First-principles data

- MoZn13 [C2/m]: r2SCAN meta-GGA nearest neighbours (Zn–Zn) 2.53 Å, nearest neighbours (Mo–Zn) 2.61 Å
- (ClO2)GeF5 [C2221]: r²SCAN+rVV10 shifted to the HSE06 gap refractive index at long wavelengths 1.61, electronic permittivity 2.61, refractive index at 589 nm 1.65, birefringence at long wavelengths 0.201, birefringence at 589 nm 0.225, Abbe number 21
- UO2(H3PO2)(H2PO2)2 [P2_12_12_1]: r2SCAN meta-GGA hole mass (along b) 2.8 m_e, hole mass (along a) 11 m_e, hole mass (along c) 18 m_e
- Sc6Zn2N [Fm-3m]: r2SCAN meta-GGA volume 18.9 Å³/atom
- Cs2GeTe3 [C2/m]: r²SCAN+rVV10 energy above hull 14 meV/atom, cohesive energy 2.99 eV/atom, density 4.54 g/cm³, formation energy with spin-orbit coupling -0.802 eV/atom
- pyrochlore Sm2Ge2O7: r²SCAN+rVV10 (remark: 4f moments left out) magnetic moment 0.00 μB/atom
- Nb2O5 [C2/m]: PET-MAD-S 1.6 (machine-learned potential) volume 17.3 Å³/atom [lab value: volume 14.64 Å³/atom (diffraction)]
- GaN/amorphous Er0.8Ba0.2O0.85N0.37 interface: dielectric-dependent PBE0 (remark: a learned potential made the glass; 4f levels left out) computed insulator gap 3.316 eV
- CaNiP2O7 [P-1], for T = 600 K: r²SCAN+U frequency below which heat is carried (50%) 87 cm-1, frequency below which heat is carried (90%) 578 cm-1
- Ba2CaSbO6 [R-3]: r2SCAN meta-GGA field gradient Vzz (Ba) 0.28 ×10²¹ V/m², field gradient's asymmetry (Ba) 0.00, quadrupole coupling size (Ba) 1.58 MHz, highest NQR line (Ba) 0.791 MHz, field gradient Vzz (Ca) 0.06 ×10²¹ V/m², field gradient's asymmetry (Ca) 0.00
- ordered HfAuIn0.25Ga0.75 [P-43m]: PET-OMAD-S (machine-learned potential) lowest optical phonon at the zone centre (negative if imaginary) 81.07 cm⁻¹
- ordered Hf0.5Zr0.5O2 [Pc], W_Hf–La_Hf pair, ordered mixed crystal: HSE06 hybrid DFT (remark: some electrons of La_Hf–W_Hf(-5) may be the host's own; La_Hf–W_Hf(-5) may not be converged; shallow levels aren't counted) lowest stable charge -5 e
- SnTi2Se6 [R-3]: r²SCAN+D3(BJ) density 5.388 g/cm³, mean distance to the nearest neighbour 2.576 Å, lattice constant a 6.346 Å, lattice constant c 18.24 Å, mean distance from Ti to its 6 nearest neighbours 2.571 Å
- La2WO6 [Pmn2_1]: r2SCAN meta-GGA bulk over shear modulus 2.61, longitudinal sound speed 5.34 km/s, transverse sound speed 2.69 km/s, mean sound speed 3.02 km/s, Debye temperature 363 K, minimum lattice thermal conductivity 0.98 W/(m K)
- KLuRuH6 [F-43m]: DFT-LDA electron effective mass 0.67 m_e
- orthorhombic Ni4Nb2O9 [Pbcn]: r²SCAN+U+rVV10 volume 10.5 Å³/atom [lab value: volume 10.57 Å³/atom (diffraction)]
- Zn2BiVO6 [P-1], Ti substituting for Bi, 1 in 4: HSE06 hybrid DFT computed widest gap near the Fermi level 2.432 eV, computed gap between filled and empty levels 2.432 eV, net spin moment of the cell 1 μB, largest spin moment on one atom 0.772 μB [lab value: undoped Zn2BiVO6 (P-1): band gap 2.4 eV (powder, diffuse reflectance)]
- W2RhPt [Pmm2]: r2SCAN meta-GGA shear modulus 172 GPa, Young's modulus 439 GPa, Poisson ratio 0.27, density 18.5 g/cm³, hydrostatic bulk modulus 320 GPa, universal anisotropy index 0.15
- OsAsSe [P21/c]: SCAN0 computed smallest direct gap 2.813 eV
- MgNH [P6/m], Mg vacancy, site 6j at 0.07 0.43 0: r²SCAN with HSE06 band edges transition level above valence band (+2/+1) 1.20 eV, transition level below conduction band (+2/+1) 2.31 eV
- Y3Al2Sn4 [C2/m]: r2SCAN meta-GGA shear modulus 35.0 GPa, Young's modulus 87.8 GPa, Poisson ratio 0.26, density 5.76 g/cm³, hydrostatic bulk modulus 58.5 GPa, universal anisotropy index 1.0
- Ag3CuIn3 (0001) surface [P6_3/mmc], thickness t = 11.2 Å: HSE06 hybrid DFT work function 4.25 eV
- SrCuAs(10-10) (P6_3/mmc)/SrTiO3(100) (Pm-3m) heterojunction: r²SCAN+rVV10 with HSE06 band edges valence offset (film less substrate) 3.46 eV, conduction offset (film less substrate) 0.650 eV
- Th(111) (Fm-3m) on a HfSiO4(110) (I4_1/amd) substrate: r²SCAN+rVV10 with HSE06 band edges (remark: this method failed a lab check: a barrier's change between two metals on one substrate) electron barrier 1.91 eV, hole barrier 5.38 eV